Simulation summary

Within r2SCAN+rVV10, TlAuBr$_{2}$ in C2/m, No. 12 is found to have an EFG V$_{zz}$ (Tl) of 7.01 ×10²¹ V/m², an EFG asymmetry parameter η at the Tl site of 0.72, an EFG V$_{zz}$ (Br) of 32.9 ×10²¹ V/m², an EFG asymmetry parameter η at the Br site of 0.08, an absolute value of eQV_zz/h at the bromine nucleus of 246 MHz and a highest-frequency Br NQR line of 123 MHz.

Pd$_{7}$ZnP$_{2}$Te$_{2}$ in I4/mmm, No. 139 was studied in r2SCAN, where its incompressibility equals 121 GPa.

O vacancy in BaZnP2O7 in P-1 (site 2i at 0.07 0.89 0.3) was studied in DD-RSH-CAM, where its charge-state transition level (0/2+) referenced to the VBM equals 4.99 eV, its charge-state transition level (0/2+) under the CBM equals 3.98 eV, its acceptor ionization energy (1−/0) equals 8.09 eV, its charge-state transition level (1−/0) under the CBM equals 0.88 eV, its charge-state transition level (2−/1−) referenced to the VBM equals 8.16 eV and its charge-state transition level (2−/1−) under the CBM equals 0.81 eV.

Within r2SCAN+rVV10, cesium tetrathiotungstate in Pnma, No. 62 is found to have a Cs phonon band center of 57 cm⁻¹, a W phonon band center of 160 cm⁻¹ and a S phonon band center of 228 cm⁻¹.

Within LAK, A15 vanadium-gallium in Pm-3n, No. 223 is found to have a heat of formation of -0.24 eV per atom.

SrPtSn$_{4}$ in Cmcm, No. 63 was studied in r2SCAN, where its absorptive part of the interband relative permittivity at 0.5 eV equals 107, its absorptive part of the interband relative permittivity at 0.75 eV equals 61, its absorptive part of the interband relative permittivity at 1 eV equals 43, its absorptive part of the interband relative permittivity at 1.25 eV equals 32, its absorptive part of the interband relative permittivity at 1.5 eV equals 29 and its absorptive part of the interband relative permittivity at 2 eV equals 21.

Within PBE+D3, Mn$_{3}$Sn in P6$_{3}$/mmc, No. 194 is found to have a lattice parameter a of 5.427 angstrom and a lattice parameter c of 4.332 angstrom. Experimentally, Mn3Sn (P63/mmc) has a = 5.676, c = 4.531 Å (Powder XRD of crushed crystals).

HfO(OH)2 in P21/c was studied in r2SCAN, where its computed band gap equals 5.41 eV.

Rh$_{4}$Pd$_{3}$ in R-3m, No. 166 was studied in PBEsol, where its heat of formation equals 0.04 eV per atom.

A $\mathrm{F_{Se}}$ center in Zn$_{3}$Te$_{2}$Se in Cc, No. 9 (defect formation energy minimized over growth conditions) was studied in r2SCAN+rVV10 with HSE06 band edges, where its ΔE$_{f}$(q = +1) with the Fermi energy at the VBM equals 0.64 eV, its ΔE$_{f}$(q = 0) with the Fermi energy at the VBM equals 2.38 eV and its ΔE$_{f}$(q = -1) with the Fermi energy at the VBM equals 3.35 eV.

Electrons in Y$_{2}$MgTe$_{4}$ in C2/m, No. 12 was studied in r2SCAN + SOC (remark: The undoped crystal's own electrons and holes change the coefficient by 10 μV/K or more up to 10¹⁸ per cm³ at 900 K, and the second set's often at heavier doping and lower temperature too. Those values hang on the gap, and on giving electrons and holes the same relaxation time. r2SCAN usually makes a gap too narrow. HSE06 gives these bands a gap of 1.25 eV), where its Seebeck coefficient (1e+18 cm⁻³ doping, 300 K) equals -572 μV/K, its Seebeck coefficient (1e+19 cm⁻³ doping, 300 K) equals -378 μV/K, its Seebeck coefficient (1e+20 cm⁻³ doping, 300 K) equals -203 μV/K and its Seebeck coefficient (1e+21 cm⁻³ doping, 300 K) equals -61 μV/K.

Within r2SCAN shifted to the HSE06 gap + SOC, K$_{2}$UO$_{2}$F$_{4}$ in C2/m, No. 12 is found to have a principal refractive index at 589 nm (axis inclined 43° to c) of 1.52, a RI at 589 nm (along b) of 1.55 and a refractive index for 589 nm light polarised at an angle of 46° to the a-axis of 1.69.